Within SevenNet-0 (machine-learned potential), La3Y3P2As4 (#5) ([010] axis strained uniaxially by +3%) is found to have an average volume per atom of 26.8 Å^3/atom.
VIrPd2 (#40) was studied in r2SCAN meta-GGA, where its average volume per atom equals 14.2 Å^3/atom.
HfZr2S3Te3 (Cm) was studied in DFT-LDA, where its average volume per atom equals 24.4 Å^3/atom.
Within r2SCAN+rVV10, Ba2RuAgN (#123) is found to have an average volume per atom of 24.9 Å^3/atom.
EuInF6 (#225) was studied in r2SCAN meta-GGA, where its average volume per atom equals 19.9 Å^3/atom.
Within SevenNet-l3i5+D3(BJ) (machine-learned potential), RbAgTiF6 (#149) is found to have an average volume per atom of 18.8 Å^3/atom.
Within r2SCAN+rVV10, Cs2RbTl2Br7 (#139) is found to have an average volume per atom of 39.4 Å^3/atom.
Within r2SCAN+rVV10, In3Se2S2 (#12) is found to have an average volume per atom of 23.5 Å^3/atom.
SrAu2 (#191) was studied in r2SCAN meta-GGA, where its average volume per atom equals 25.4 Å^3/atom. Measurements on SrAu2 (Imma) find a volume of 24.15 Å³/atom (diffraction).
Within r2SCAN+U, SrCoIrO6 (#149) is found to have an average volume per atom of 13.1 Å^3/atom.
Ba2LaMg9 (#166) was studied in r2SCAN meta-GGA, where its average volume per atom equals 30.1 Å^3/atom.
NaPbScF6 (P-31c) was studied in r2SCAN meta-GGA, where its average volume per atom equals 15.8 Å^3/atom.
GaNb3(PO4)6 (#146) was studied in r2SCAN meta-GGA, where its average volume per atom equals 14.0 Å^3/atom.
K2VSbSeS4 (#62) was studied in r2SCAN+rVV10, where its average volume per atom equals 27.9 Å^3/atom.
Within r2SCAN+rVV10, Tl5AtCl4 (#12) is found to have an average volume per atom of 33.5 Å^3/atom.
NiRhPd (#25) was studied in r2SCAN meta-GGA, where its average volume per atom equals 13.3 Å^3/atom.
Within r2SCAN meta-GGA, NiZr2S4 (#12) is found to have an average volume per atom of 18.4 Å^3/atom.
Mo4SSe5Te2 (#6) was studied in r2SCAN+rVV10, where its average volume per atom equals 21.5 Å^3/atom.
ZnPd2In (#123) was studied in DFT-LDA, where its average volume per atom equals 14.9 Å^3/atom.
Within DFT (PBEsol), InB4AsPSb3 (#1) is found to have an average volume per atom of 17.8 Å^3/atom.
Within r2SCAN+rVV10, RbTlSe3 (Cmc21) is found to have an average volume per atom of 31.0 Å^3/atom.
Ag4Pt3 (#44) was studied in DFT (PBEsol), where its average volume per atom equals 15.8 Å^3/atom.
PbZn3Te4 (I-42m) was studied in DFT (PBEsol), where its average volume per atom equals 31.9 Å^3/atom.
Within r2SCAN meta-GGA, FrNp2F8 (#12) is found to have an average volume per atom of 16.9 Å^3/atom.